Simulation summary

Formula; Space group; System; Theory; Remark; Result; lab value
Sc6Si2Te3Se; C2/m; -; r2SCAN meta-GGA; -; Fermi-level density of states g(EF) in the presence of SOC 0.41 per eV per atom; -
KZn2(BO3)Br2; R32; -; HSE06 hybrid DFT; -; "calculated minimum direct energy gap 5.41 eV; calculated band gap in the presence of spin-orbit coupling 5.41 eV"; optical gap = 6.01 eV (UV absorption edge)
AlTa4Ge (100); I422; film thickness 6.2 Å; DFT (PBEsol); -; work function Φ 3.98 eV; -
Ca5Sb3F; I4/mcm; electrons in the conduction band; r2SCAN + SOC; The undoped crystal's own electrons and holes change the coefficient by 10 μV/K or more up to 10¹⁸ per cm³ at 600 K and up to 10¹⁹ at 900 K, and the second set's often at heavier doping and lower temperature too. Those values hang on the gap, and on giving electrons and holes the same relaxation time. r2SCAN usually makes a gap too narrow. HSE06 gives these bands a gap of 0.81 eV; "absolute Seebeck coefficient S(T = 300 K) at doping level N = 1e+18 cm⁻³ -525 μV/K; absolute Seebeck coefficient S(T = 300 K) at doping level N = 1e+19 cm⁻³ -328 μV/K; absolute Seebeck coefficient S(T = 300 K) at doping level N = 1e+20 cm⁻³ -150 μV/K; absolute Seebeck coefficient S(T = 300 K) at doping level N = 1e+21 cm⁻³ -43 μV/K"; -
Sr0.5Ca0.5Zr0.75Ge0.25O3/BaTiO3 on Sr0.5Ca0.5Zr0.75Ge0.25O3(001); -; -; a dielectric-dependent hybrid + SOC; this method failed a lab check: barrier for electrons; ΔEc (BaTiO3 relative to Sr0.5Ca0.5Zr0.75Ge0.25O3) -2.290 eV; -
WNb5; Cmmm; -; r2SCAN meta-GGA; -; "width of the hyperbolic region 0.00 eV; mean imaginary dielectric constant ε₂ due to interband transitions at wavelengths of 800 to 2500 nm 19"; -
CaSrNBr; P-3m1; -; PET-OMat-S (machine-learned potential); without LO-TO splitting; ω_max(Γ) 463 cm-1; -
ZnSnSrSb2; Cmc2_1; -; DFT (PBEsol); -; enthalpy of formation -0.41 eV per atom; -
Sb2O(SO4)(TeO3); P-1; -; HSE06 hybrid DFT; -; calculated bandgap energy 4.67 eV; -
AgKB2Cl8; R-3; -; r2SCAN meta-GGA; -; energy spacing of the two uppermost valence bands 0.05 eV; -
CrKP2Se7; C2; -; r2SCAN+rVV10; -; "K 3p PDOS per atom integrated over occupied states 6.0; mean energy of the filled potassium 3p states measured from the valence band edge -13.72 eV; Cr 3d PDOS per atom integrated over occupied states 4.7; mean energy of the filled chromium 3d states measured from the valence band edge -1.82 eV; P 3p PDOS per atom integrated over occupied states 3.0; Se 4p PDOS per atom integrated over occupied states 4.5"; -
Pt2TeSe4; P-1; -; r2SCAN+rVV10; -; cell volume per atom 24.1 Å3/atom; -